DFT results

TmLuO3 (space group R32), U: 5, valence: 3 / r2SCAN+U, with Tm³⁺ and U = 5 eV / r2SCAN+U bandgap with 4f electrons treated as valence 4.31 eV
YBi₂Se₄Cl (space group C2/m) / hybrid DFT (HSE06) / calculated smallest valence-to-conduction band separation at the same k-point 2.32 eV
Pb₂NbW₂O₈ (space group Pmmm) / DFT (r2SCAN) / density 9.08 g/cm^3 / energy relative to competing phases 245 meV/atom / cohesive energy (E_coh) 5.77 eV atom⁻¹ / total DOS at the Fermi energy 0.26 per eV per atom
Sc₂AlBiO₆ (space group R3) / DFT (PBEsol) / low-frequency dielectric constant 26.5
BN (space group F-43m) / DFT (PBEsol) / C44 459.8 GPa / Poisson's ratio from the Hill-averaged bulk and shear moduli 0.122 / empirical Vickers hardness estimate 58.89 GPa / polycrystalline longitudinal sound velocity 16.06 km/s / polycrystalline shear wave velocity 10.54 km/s / θD from the mean sound velocity 1906 K; vs experiment: C44 = 480 GPa, Poisson's ratio = 0.12 (cubic, polycrystal, 298 K), Knoop hardness = 5000 kgf/mm² (cubic, approximate), longitudinal speed of sound = 16420 m/s (zinc blende, average calculated from measured elastic moduli), transverse speed of sound = 10780 m/s (zinc blende, average calculated from measured elastic moduli), Debye temperature = 1700 K (zincblende, derived from infrared spectrum, infrared spectroscopy)
zinc-blende GaAs (space group F-43m) / GW (G₀W₀@PBE) / calculated minimum direct band gap 1.313 eV; vs experiment: band gap = 1.43 eV (zincblende)
AgBiTe₂ (space group R-3m), temperature: 300, doping: 20 / DFT (r2SCAN) / two-signed thermopower at room temperature 0 uV/K
LaScO₃ (space group P-6m2) / DFT (PBE) / mean atomic volume 19.0 Å³ per atom; vs experiment: LaScO3 (Pnma): volume = 13.31 Å³/atom (diffraction)
ZnHgSe₂ (space group P3m1) / PET-OMat-S (machine-learned potential) (remark: without LO-TO splitting) / ω_max(Γ) 194 cm-1
BaCdTe₂ (space group Cmc2₁) / r2SCAN with independent particles and vdW-DF-cx's gap, at long wavelengths / independent-particle birefringence Δn in the long-wavelength limit 0.091 / independent-particle refractive index in the long-wavelength limit 2.92
PtSnO₂ (space group R-3m), on the lattice of PtCoO2 / DFT (PBE) (remark: doubtful) / Fermi-surface average of vF 5.291 10⁵ m/s
FeCo2P (space group I-4) / DFT (r2SCAN) / highest magnetic moment on any atom 2.93 Bohr magnetons / spontaneous magnetization 1.28 T / magnitude of the spin polarisation of the Fermi-level density of states 32 % / min(E_non-FM) − EFM 41 meV per magnetic atom